[r2SCAN] ordered Hf0.8Zr0.2C (I4/m): volume = 12.6 Å³/atom
[r²SCAN+U] SrNiCmO4 (I4mm): volume = 12.6 Å³/atom
[r²SCAN+rVV10] NaMgInBr6 (P-31c): volume = 28.6 Å³/atom
[PBEsol+D3] B2PSb (R3m): volume = 14.7 Å³/atom
[r2SCAN] Ba2Mg16Ga (R3m): volume = 26.1 Å³/atom
[PET-OMat-S (machine-learned potential)] L12 Ag3In, +1.2% uniaxial strain along [111]: volume = 19.1 Å³/atom; vs experimental value: unstrained Ag3In (Pm-3m): volume = 17.79 Å³/atom (diffraction)
[SevenNet-l3i5 (machine-learned potential)] Sc3VO6 (R3): volume = 11.7 Å³/atom
[PET-OMat-S (machine-learned potential)] HfZrNi4Cu6 (Immm): volume = 13.3 Å³/atom
[r²SCAN+rVV10] cubic sodium selenoantimonate: volume = 25.6 Å³/atom; vs experimental value: volume = 26.38 Å³/atom (diffraction)
[r²SCAN+rVV10] Na3Pa2NpSe6 (C2/m): volume = 25.8 Å³/atom
[r²SCAN+U+rVV10] RbHgMnBr5 (C2/c): volume = 33.2 Å³/atom
[r2SCAN] BiScWO6 (P-31c): volume = 13.3 Å³/atom